First-principles data

- L10 AuCu in P4/mmm, under 9 GPa pressure: PBE average DOS within approximately ±0.2 eV of the Fermi level 0.304 states/eV per atom, mean carrier speed at the Fermi energy 10.96 10⁵ m/s
- aluminium in Fm$\bar{3}$m, +1.5% isotropic strain within the (001) plane: PBEsol (remark: doubtful: the k-mesh, or the interpolation on it, may be too coarse) ρ(300 K) 2.5 μΩ·cm [experiment: unstrained Al (Fm-3m): resistivity = 2.655 μΩ cm (293 K, 99.996% purity)]
- NaCl-type scandium monoarsenide: PET-MAD-S 1.6 (machine-learned potential) atomic volume 20.6 A^3/atom [experiment: volume = 20.39 Å³/atom (diffraction)]
- MnThO3 in Pnma: r²SCAN+U largest altermagnetic splitting between spin-up and spin-down bands 0.05 eV, mean altermagnetic spin-splitting energy ⟨ΔE⟩ 0.008 eV, E(lowest non-altermagnetic order) − E(lowest altermagnetic order) 7.0 meV per magnetic atom
- Mn6Be7 in I4/mmm: r²SCAN site magnetic moment (max.) 2.82 μ_B, magnetization 0.00 T, abs(P(E$_{F}$)) 0.0 %, lowest energy among non-FM spin configurations, referenced to FM -21 meV per magnetic atom
- TbCuSi in P63/mmc: PBEsol atomic volume 18.1 A^3/atom
- NaTh$_{2}$Te$_{6}$ in Immm: r²SCAN+rVV10 total magnetic moment per atom 0.00 μB/atom
- francium fluoride in Pm$\bar{3}$m: r²SCAN+U total magnetic moment per atom 0.00 μB/atom
- GdSeF in P4/nmm: r²SCAN site magnetic moment (max.) 6.93 μ_B, magnetization 1.49 T, lowest energy among non-FM spin configurations, referenced to FM 1 meV per magnetic atom
- Fr2TlScCl6 in P21/c: HSEsol computed minimum direct band gap 4.72 eV, computed band-gap energy (incl. SOC) 4.52 eV, ρ$_{calc}$ 4.54 g/cc, energy relative to competing phases -3 meV atom⁻¹
- lithium iodide in Pm$\bar{3}$m: PBEsol atomic volume 27.7 A^3/atom [experiment: LiI (Fm-3m): volume = 27.00 Å³/atom (diffraction)]
- PtCu$_{3}$ in Pm$\bar{3}$m, under 3 GPa pressure: PBEsol (remark: doubtful) ρ(300 K) 3.3 μΩ·cm [experiment: PtCu3 (Pm-3m) at ambient pressure: resistivity = 2.7 μΩ cm (298 K, ordered, phonon part only)]
- SrLaAgBr$_{6}$ in P$\bar{6}$, temperature: 300: Boltzmann equation in r²SCAN r2SCAN Boltzmann-equation mean phonon linewidth relative to frequency at 300 K 9.1 %
- HgCdP$_{8}$ in P$\bar{1}$: HSE06 computed electronic band gap 1.30 eV
- sphalerite zinc monoselenide: PBEsol effective mass of electrons 0.09 m0 [experiment: electron mass = 0.17 m_e]
- YZn$_{3}$N$_{3}$ in R$\bar{3}$m: HSE06 atomic volume 12.3 A^3/atom
- HfZrN$_{2}$ in P4/mmm: PBEsol orientationally averaged ρλ figure of merit 6.504 10⁻¹⁶ Ω m², resistivity–mean free path product in the basal plane 6.541 10⁻¹⁶ Ω m², ρλ along the c-axis 6.429 10⁻¹⁶ Ω m², isotropic Poisson ratio (VRH) 0.253, longitudinal wave speed c$_{L}$ in a polycrystal 6.825 km s⁻¹, transverse sound velocity v$_{t}$ of the polycrystalline aggregate 3.927 km s⁻¹
- In4P3As in R3m: LDA computed E$_{g}$^dir 0.206 eV
- Mg6AuSb2 in P63/mcm: r²SCAN width of the hyperbolic energy window 0.00 eV, C* 0.00, lightness L* 92, a* 0.00, CIE 1976 colour parameter b* 0.00, lowest of the three principal plasma energies 5.87 eV
- half-Heusler NiMnSb(1 1 0) surface, 4.2 Å thick: PBEsol (remark: doubtful: the average over energy may be far from the value at the Fermi level itself, and can even change the other way) electron spin polarization in an energy window around E$_{F}$ 58.47 %
- rock-salt magnesium selenide, under +5.4% shear between [110] and [001]: PBE0@PBE computed E$_{g}$^dir 3.936 eV [experiment: unstrained MgSe (zinc blende, F-43m): band gap = 4.05 eV (300 K)]
- potassium metaphosphate in R3m, under 2 GPa pressure: MACE-MPA-0 (machine-learned potential) compression modulus 19 GPa
- half-Heusler MgAuSn: PBEsol 300 K nanowire resistivity for a square cross section 8 nm on a side 19.8 μΩ·cm
- Li$_{2}$SrRh$_{2}$ in I4/mmm: r²SCAN ρ$_{calc}$ 5.42 g/cc, cohesive energy per atom 3.12 eV per atom, N(E$_{F}$) 0.84 per eV per atom